tetragonal Pt₄Pd₆LiAg (I4/mmm, No. 139); PBEsol (remark: without LO-TO splitting); top optical phonon 347 cm⁻¹
cubic ScZrW₄ (F-43m, No. 216), -1.5% (111) biaxial strain; PET-OMAD-S (machine-learned potential) (remark: without LO-TO splitting); top optical phonon 272 cm⁻¹
tetragonal InAsO₄ (I4₁/a, No. 88); SevenNet-l3i5 (machine-learned potential) (remark: without LO-TO splitting); top optical phonon 758 cm⁻¹
Ag2AlGaS4 (I-42m); PBEsol (remark: without LO-TO splitting); top optical phonon 438 cm⁻¹
TiV2O7 (R-3); r2SCAN+U (remark: without LO-TO splitting); top optical phonon 1062 cm⁻¹
trigonal RbGaBiH (P3m1, No. 156); optB88-vdW (remark: without LO-TO splitting); top optical phonon 1450 cm⁻¹
tetragonal HgIn₂Se₄ (I-4, No. 82); r2SCAN+rVV10 (remark: without LO-TO splitting); top optical phonon 220 cm⁻¹
cubic ZrRuCoGa (F-43m, No. 216); HSE06 (remark: without LO-TO splitting); top optical phonon 240 cm⁻¹
tetragonal Ca₄Pt₂FeNiN₂ (I4/mmm, No. 139); MACE-MPA-0 (machine-learned potential) (remark: without LO-TO splitting); top optical phonon 764 cm⁻¹
Ga2Te3 (Cc); HSEsol (remark: without LO-TO splitting); top optical phonon 241 cm⁻¹
CsTl2BiF6 (R3); PET-MAD-S 1.6 (machine-learned potential) (remark: without LO-TO splitting); top optical phonon 444 cm⁻¹
hexagonal Rb₂PdF₆ (P6₃mc, No. 186); r2SCAN (remark: without LO-TO splitting); top optical phonon 622 cm⁻¹
cubic LaCuO₃; r2SCAN (remark: has imaginary modes; without LO-TO splitting); top optical phonon 629 cm⁻¹
zinc-blende CdS (F-43m, No. 216), -1% (110) biaxial strain; PBEsol (remark: without LO-TO splitting); top optical phonon 240 cm⁻¹ [measured: CdS (F-43m): highest zone-centre phonon 246 cm⁻¹ (film, 4.1 nm, 100 K, in situ resonant Raman)]
tetragonal Co₄Si (I4/m, No. 87), -1.5% uniaxial deformation along [001], cell otherwise fixed; PBEsol (remark: without LO-TO splitting); top optical phonon 341 cm⁻¹
orthorhombic Bi₄O₄Se₃ (Amm2, No. 38); r2SCAN (remark: has imaginary modes; without LO-TO splitting); top optical phonon 419 cm⁻¹
BaSrCaMgSi2O8 (P3m1); r2SCAN (remark: has imaginary modes; without LO-TO splitting); top optical phonon 1031 cm⁻¹
monoclinic ordered Cs₂Cd₀.₅Zn₀.₅Sn (C2/m, No. 12); MACE-MPA-0 (machine-learned potential) (remark: without LO-TO splitting); top optical phonon 180 cm⁻¹
beta-MoB (Cmcm); r2SCAN (remark: without LO-TO splitting); top optical phonon 697 cm⁻¹
tetragonal GeZr₃O₈ (P-4m2, No. 115); PBEsol (remark: without LO-TO splitting); top optical phonon 689 cm⁻¹
K3TaSeTe3 (R3m), +1.6% uniaxial strain along [1-100]; r2SCAN (remark: without LO-TO splitting); top optical phonon 281 cm⁻¹
rhombohedral Sr₂BN₂I (R-3m, No. 166); PBEsol (remark: without LO-TO splitting); top optical phonon 1722 cm⁻¹
CaTa2O6 (Imm2); MACE-MPA-0 (machine-learned potential) (remark: without LO-TO splitting); top optical phonon 918 cm⁻¹
rhombohedral Pb₄ZnSe₂Te₃ (R3m, No. 160), constrained to the Pb₄CdSe₂Te₃ lattice; HSE06 (remark: without LO-TO splitting); top optical phonon 144 cm⁻¹